[CHGNet 0.3.0+D3(BJ) (machine-learned potential)] C4H4N2O3 in P-1, at a pressure of 1.5 GPa: cell volume per atom = 8 Å^3/atom [lab value: C4H4N2O3 (P-1) at ambient pressure: volume 9.08 Å³/atom (150 K, diffraction)]
[r²SCAN+U] copper bismuth oxide in I4/mmm: cell volume per atom = 14 Å^3/atom [lab value: Bi2CuO4 (P4/ncc): volume 15.03 Å³/atom (290 K, diffraction)]
[DFT (r2SCAN)] Sc3BSe6 in Cmc21: cell volume per atom = 22 Å^3/atom
[r²SCAN+D4] manganese aluminate spinel in Fd-3m: cell volume per atom = 10 Å^3/atom
[rVV10] TaWSe2Te2 in P3m1, -1% biaxial strain parallel to (0001): cell volume per atom = 24 Å^3/atom
[DFT-PBEsol] SnGeO4 in Cmmm, +3% biaxial strain in the (001) plane: cell volume per atom = 11 Å^3/atom
[r²SCAN+U] TlUCl6 in C2/m: cell volume per atom = 32 Å^3/atom
[rev-vdW-DF2] GaSbSe in Cm, at 4 GPa: cell volume per atom = 26 Å^3/atom
[DFT (r2SCAN)] Nb4Ru5Ir4 in I4/m: cell volume per atom = 15 Å^3/atom
[MACE-MPA-0 (machine-learned potential)] SmIr2Sn2 in I4/mmm: cell volume per atom = 22 Å^3/atom
[SCAN] chalcopyrite cadmium tin arsenide: cell volume per atom = 28 Å^3/atom
[DFT (r2SCAN)] Sc3Ni2In3 in P-62m: cell volume per atom = 19 Å^3/atom
[DFT (r2SCAN)] VFe2Pt6 in Fmmm (remark: doubtful): cell volume per atom = 14 Å^3/atom